With r2SCAN, we obtain for AgAu4Sn (C2/m) an electron occupation of the 4d subshell per silver atom of 9.8, an Ag 4d-band center vs. E<sub>F</sub> (occupied states) of -4.84 eV, an electron occupation of the 5d subshell per gold atom of 9.7, an Au 5d-band center vs. E<sub>F</sub> (occupied states) of -4.60 eV, an electron occupation of the 5s subshell per tin atom of 1.7 and a Sn 5s-band center vs. E<sub>F</sub> (occupied states) of -7.47 eV.
Calculations on Hf1 Sc1 Sn4 (Amm2) with r2SCAN yield a Sc 3d PDOS at E<sub>F</sub> (states/eV/Sc atom) of 0.54, a Hf 5d PDOS at E<sub>F</sub> (states/eV/Hf atom) of 0.55, a Sn 5s PDOS at E<sub>F</sub> (states/eV/Sn atom) of 0.032 and a Sn 5p PDOS at E<sub>F</sub> (states/eV/Sn atom) of 0.17.
Calculations on Bi2 Cu1 O12 Se4 (P2<sub>1</sub>/c) with r²SCAN+U yield an electron occupation of the 6s subshell per bismuth atom of 1.9, a centre of gravity of the occupied Bi 6s states with respect to the top of the valence band of -8.07 eV, an electron occupation of the 6p subshell per bismuth atom of 1.3, a centre of gravity of the occupied Bi 6p states with respect to the top of the valence band of -3.93 eV, an electron occupation of the 3d subshell per copper atom of 9.2 and a centre of gravity of the occupied Cu 3d states with respect to the top of the valence band of -3.23 eV.
With B3LYP, we obtain for ordered Mg<sub>0.5</sub>Zn<sub>0.5</sub>S (Pna2<sub>1</sub>) a total magnetic moment per atom of 0.00 μ_B/atom.
Calculations on Nd on Zn's site in Zn2TeSe (P3m1) (site 1a at 0 0 0) with HSE06 (remark: 4f levels left out) yield a charge-state transition level (+1/0) referenced to the VBM of 1.48 eV and a charge-state transition level (+1/0) under the CBM of 0.02 eV.
Calculations on Al2 Ga1 Sr8 (C2/m) with r2SCAN yield an EFG V<sub>zz</sub> (Ga) of 2.93 ×10²¹ V/m², a Ga quadrupolar coupling constant C<sub>Q</sub> (absolute value) of 12.1 MHz, a frequency of the uppermost Ga NQR line of 6.10 MHz, an EFG V<sub>zz</sub> (Al) of -1.44 ×10²¹ V/m² and a quadrupole asymmetry parameter for aluminum of 0.73.
Calculations on Ga2 In5 P7 (Imm2) with DD-r²SCANH yield a computed VBM–CBM gap of 1.71 eV.
Calculations on fluorite-type AuIn<sub>2</sub> with LDA yield an atomic volume of 22.9 Å3/atom. Measurements on AuIn2 (Fm-3m) find a volume of 22.91 Å³/atom (diffraction).
Calculations on Ga1 La2 Se1 (R-3m) with MACE-MPA-0 (machine-learned potential) yield a lowest optical phonon frequency at Γ (imaginary shown as negative) of 76.45 1/cm.
With r2SCAN, we obtain for Al1 Ba2 Zn3 (P-6m2) (remark: the magnetic order is undecided) a largest local moment of 0.09 μB, a magnetic polarization J of 0.01 T and an abs(P(E<sub>F</sub>)) of 8 %.
With r2SCAN, we obtain for Fe1 Pd3 Ti4 (P4/mmm) a length of lattice vector a of 2.863 Å, a unit-cell parameter c of 14.41 Å, a density ρ of 7.966 g/cm3 and an average nearest-neighbor distance of 2.673 Å.
With PBEsol, we obtain for alpha-AgSbS2 (C2/c) (+2.4% biaxial strain in the (100) plane) (remark: doubtful) a hole effective mass (harmonic mean over directions) of 0.822 m0.
Calculations on Ce2ThN3 (P-3m1) with HSE06 yield a size of the largest magnetic moment inside any cerium atomic sphere of 0.90 μB.
Calculations on silver tetraiodocadmate (I-42m) with BEEF-vdW yield a lowest optical phonon frequency at Γ (imaginary shown as negative) of 28.19 1/cm.
With LDA, we obtain for Br1 H1 I1 Y1 (P6<sub>3</sub>mc) (-1% uniaxial strain parallel to [0001]) an atomic volume of 22.4 Å3/atom.
With r²SCAN with HSE06 band edges, we obtain for a substitutional Tm impurity at the Ca site (Tm<sub>Ca</sub>) in Ca1 Mo1 O6 Sr2 (P2<sub>1</sub>/c) (under the most favorable growth conditions for the defect) (remark: further charges may be stable; Its formation energy is below zero at every Fermi level, so either the crystal takes up this defect in bulk, or a competing phase that would limit it isn't listed) a formation energy (charge +1, Fermi level at VBM) of -3.51 eV and a formation energy (charge 0, Fermi level at VBM) of -0.33 eV.